Computed values

1. orthorhombic Zr2Ga3 (space group Fdd2): r²SCAN bulk modulus B 122 GPa
2. tetragonal LiBaTeF (space group P4/nmm): r2SCAN+rVV10 crystal density 4.96 g/cc, formation energy with respect to competing phases 49 meV atom⁻¹, atomisation energy per atom 4.42 eV per atom
3. FeRuRhGe (space group F-43m): r²SCAN highest magnetic moment on any atom 3.32 μB, saturation magnetisation μ_0M_s 1.01 T, modulus of the electron spin polarization P(EF) 43 %, energy gain of the FM state over the most stable alternative spin configuration 146.6 meV per magnetic atom
4. Cs2LiBiBr6 (space group P-3m1), temperature: 300, bands: hse06, carriers: holes, doping: 19: r2SCAN's bands fitted to HSE06's (with spin-orbit coupling) HSE06+SOC band gap of the bands used 3.04 eV
5. cubic Cs2FeBr6 (space group Fm-3m): GGA-PBE atomic volume 36.2 Å³ per atom
6. SiC (space group P-6m2), -1% biaxial strain in the (0001) plane: rev-vdW-DF2 unit cell dimension a 3.071 Å, unit cell dimension c 6.631 Å, crystal density 2.459 g/cc, mean nearest-neighbour (NN) spacing 1.773 Å, minimum first-shell distance around Si 1.773 Å, first-shell Si bond distance (max.) 1.773 Å [measured: unstrained SiC (phase not stated): density = 3.21 g/cm³ (pore-free)]
7. In2O3: In2O3 with 2 Ga, 1 O and 1 Si added, and 3 In removed, in charge state −1, structure 09622a: PBEsol energy relative to the starting structure 0.27 eV
8. La2O2Se (space group P-3m1), +2.25% uniaxial strain along [0001]: BLYP atomic volume 22.1 Å³ per atom [measured: unstrained La2O2Se (P-3m1): volume = 20.44 Å³/atom (diffraction)]
9. Cs2PdBr4 (space group P4/mmm): HSE calculated bandgap energy 2.86 eV
10. ZnTe (space group P6422): r²SCAN ΔHf -0.41 eV per atom [measured: ZnTe (F-43m): formation enthalpy = -119.2 kJ/mol (experimental value from handbooks)]
11. trigonal Y2InN3 (space group P-3m1), on the lattice of Sc2InN3: GGA-PBE hole conductivity effective mass (directional harmonic mean) 0.406 mₑ
12. cubic RbTlBr2 (space group Fm-3m): r2SCAN+rVV10 dn_avg/dP 30.93 10⁻³ per GPa, highest photoelastic stress coefficient 38.25 per TPa, max. AOFM for longitudinal acoustic waves 63.5 10⁻¹⁵ s³/kg, Brillouin figure (n⁷p²/ρv)_max 374.9 10⁻⁹ m² s/kg
13. Hg3OCl2 (space group Imma): HSE calculated minimum vertical gap between the valence and conduction bands 1.78 eV
14. KIO2F2 (space group Pca21), window: 700 1400: r²SCAN position of the strongest Raman peak between 700 and 1400 cm⁻¹ 808 cm⁻¹, scattering efficiency S of the strongest band at Raman shifts from 700 to 1400 cm⁻¹ 238.6 10⁻⁹ per cm and steradian, total Raman dS/dΩ (non-LO modes, 700–1400 cm⁻¹) 499.3 10⁻⁹ per cm and steradian, area of the most intense Raman band in the 700–1400 cm⁻¹ range as a percentage of the full-spectrum area 24 %, ω_max(Γ) without LO-TO splitting 852 cm⁻¹
15. trigonal BaIr2Sb2 (space group P3221): r²SCAN atomic volume 25.9 Å³ per atom
16. rhombohedral dicalcium nitride (space group R-3m), +1.5% biaxial strain in the (0001) plane, other dimensions held: PET-OMAD-S (machine-learned potential) min. optical phonon freq. at Γ (imag. as negative) 170.8 cm⁻¹
17. monoclinic Mo2SSe2Te (space group P21/m), 2D sheet, 1 layer: r2SCAN+D3(BJ) cleavage energy 0.39 J/m^2
18. sodium chloride: DFT-LDA atomic volume 20.5 Å³ per atom [measured: volume = 21.99 Å³/atom (293 K, diffraction)]
19. orthorhombic Cu3Sn (space group Pmmn), +0.8% biaxial strain in the (001) plane: GGA-PBE first-shell Cu bond distance (max.) 2.975 Å, ε⊥ (normal to the (001) plane) -1.247 %
20. orthorhombic CaLa4Ni2N3 (space group Amm2), element: Ni: r²SCAN mean screening shift of the Ni 2p3/2 core level -0.08 eV
21. LaOs2Be2C (space group P4/mmm): r²SCAN crystal density 10.35 g/cc, atomisation energy per atom 6.10 eV per atom, electronic DOS g(EF) 0.42 per eV per atom
22. rhombohedral calcium titanate (space group R-3): r²SCAN crystal density 3.73 g/cc, formation energy with respect to competing phases 49 meV atom⁻¹, atomisation energy per atom 6.46 eV per atom [measured: CaTiO3 (perovskite, Pnma): density = 4 g/cm³ (approximate)]
23. Gd2Mg2CuAg3 (space group Pn-3m): GGA-PBE shear modulus G 10 GPa, Young's modulus (Y) 28 GPa
24. defect chalcopyrite CdAl2Te4 (space group I-4), Pb_Al center (site 2 of 2), 1 in 10: HSE (remark: doubtful) total spin magnetic moment of the cell 1 μB